r2SCAN+rVV10 predicts that Rb₆OCl₄ (space group R3̄c) has a per-atom electron population of the occupied Rb(4p) states of 6.0, a centroid of the occupied Rb 4p PDOS (E_VBM = 0) of -11.24 eV, a per-atom electron population of the occupied O(2p) states of 5.5, a centroid of the occupied O 2p PDOS (E_VBM = 0) of -0.06 eV, a per-atom electron population of the occupied Cl(3p) states of 5.8 and a centroid of the occupied Cl 3p PDOS (E_VBM = 0) of -3.70 eV.
r2SCAN gives BaSiN₂ (space group Cmce) an rms displacement of Ba along the a axis at 298 K of 0.083 Å, an rms displacement of Ba along the b axis at 298 K of 0.089 Å, a root-mean-square displacement of barium along the c axis at 298 K of 0.083 Å, an rms displacement of Si along the a axis at 298 K of 0.062 Å, an rms displacement of Si along the b axis at 298 K of 0.072 Å and a root-mean-square displacement of silicon along the c axis at 298 K of 0.065 Å.
PBEsol predicts that W₃Ir (space group Pm3̄n) (on the lattice of Cr3Ir) has a softest optical mode frequency at q = 0 (negative if unstable) of 135.2 cm^-1.
PET-OMat-S (machine-learned potential) predicts that Ba₂IrO₄ (space group I4/mmm) (+1.2% shear strain between [100] and [001]) (remark: without LO-TO splitting) has a maximum zone-center phonon frequency (no LO-TO splitting) of 526 cm^-1.
In experiments on SbNS2Cl6 (Immm) at ambient pressure, the volume is 26.22 Å³/atom (diffraction). rVV10 predicts that SbNS₂Cl₆ (space group Immm) (at 2 GPa) has a cell volume per atom of 23 Å3/atom.
r2SCAN predicts that Pt3Bi2S2 (space group C2/m) has an avg. Im ε_inter for λ from 800 to 2500 nm of 26.
r2SCAN predicts that Sc8IrSn2 (space group C2/m) has a nearest-neighbour Sc–Ir distance of 2.63 Å and a nearest-neighbour Sc–Sn distance of 2.95 Å.
r2SCAN+U gives Rb₂CuF₄ (space group Cmce) a mean Bader charge on rubidium atoms of 0.90 e, a mean Bader charge on copper atoms of 1.40 e and a mean Bader charge on fluorine atoms of -0.80 e.
r2SCAN gives Mg₃TcH₇ (space group P6₃/mmc) an ab-plane effective electron mass of 1.1 m_0 and an electron effective mass along c of 1.4 m_0.
r2SCAN predicts that Ba2PdAg3 (space group Fmmm) has a partial DOS of Ba 5d states at E_F per eV and Ba atom of 0.51, a partial DOS of Pd 4d states at E_F per eV and Pd atom of 0.16 and a partial DOS of Ag 4d states at E_F per eV and Ag atom of 0.032.
HSE06 gives Ge5S6 (space group C2/m) a calculated VBM–CBM gap of 0.0 eV.
vdW-DF-C09 predicts that Cu₃Si (space group Pm3̄m) (on the lattice of Ni3Si) has a DOS within ~0.2 eV of E_F of 0.246 states/eV per atom and a mean Fermi velocity ⟨v_F⟩ of 10.43 10⁵ m/s.
When Cu2O (cuprite, Pn-3m) is measured, the highest zone-centre phonon is 605 cm⁻¹ (single crystal, infrared reflectance with Kramers-Kronig transformation). r2SCAN predicts that Cu₂O (space group I4₁/amd) (remark: without LO-TO splitting) has a maximum zone-center phonon frequency (no LO-TO splitting) of 645 cm^-1.
r2SCAN+rVV10 gives Al2Se3 (space group P3m1) (at 300 K) a median v_g (heat carriers, highest-κ direction) of 2.1 km/s and a median τ_ph (heat carriers, highest-κ direction) of 11 ps.
r2SCAN+rVV10 predicts that CaCe2Te4 (space group I-42d) has a nearest-neighbour Ca–Te distance of 3.18 Å and a nearest-neighbour Ce–Te distance of 3.21 Å.
HSE06 predicts that In vacancy in InGa2N3 (space group Cmc21) (remark: further charges may be stable) has a transition level (+1/+3) above E_v of 0.78 eV, a transition level (+1/+3) below E_c of 1.38 eV, a donor level (0/+1) above E_v of 0.81 eV, a donor ionization energy (0/+1) of 1.35 eV, an acceptor ionization energy (-1/0) of 1.25 eV and an acceptor level (-1/0) below E_c of 0.92 eV.
r2SCAN+SOC predicts that LaWN₃ (space group Ama2) has a spin splitting ΔE_VB of 18 meV and a CB spin splitting of 0.00 meV.
r2SCAN gives GaIrO4 (space group I41md) a shear modulus μ of 106 GPa and a Young's modulus of 277 GPa.
r2SCAN+rVV10 predicts that P-4m2 InGaSb2(001) [zincblende (100)] on P-4m2 HgCdTe2(001) [zincblende (100)], fit 2 has a minimum film–substrate interatomic distance of 2.76 Å.
r2SCAN+rVV10 gives C18H20Ag2N4O6S2 (space group P-1) a K/μ of 2.31, a longitudinal sound velocity v_L of 3.39 km/s, a transverse sound velocity of 1.78 km/s, an average sound velocity of 1.99 km/s, a Debye temperature of 277 K and a minimal lattice thermal conductivity (k_min) of 0.84 W/(m·K).
r2SCAN predicts that the Bi_Rh + Rh_Bi antisite pair in parkerite-type Rh₃Bi₂S₂ (charge: 0) (remark: ends as another defect, in which an exchanged atom lies far from the site that it was given) has an antisite pair formation energy (nearby sites) of 2.91 eV.
r2SCAN predicts that KRaGdWO₆ (space group F4̄3m) has an energy above the hull (EAH) of 0.0 meV/atom, an E_coh of 6.05 eV per atom, a density ρ of 7.74 g/cc and a DFT+SOC formation energy of -2.910 eV per atom.
HSE06 gives Sr3ErRhO6 (space group R-3c) (remark: 4f levels left out) a calculated VBM–CBM gap of 4.1 eV.
HSE06+SOC gives conduction-band electrons in YAlC (space group Cmcm) a Seebeck coefficient at 900 K and a carrier concentration of 1e+18 cm⁻³ of -17 μV/K, a Seebeck coefficient at 900 K and a carrier concentration of 1e+19 cm⁻³ of -17 μV/K, a Seebeck coefficient at 900 K and a carrier concentration of 1e+20 cm⁻³ of -18 μV/K and a Seebeck coefficient at 900 K and a carrier concentration of 1e+21 cm⁻³ of -17 μV/K.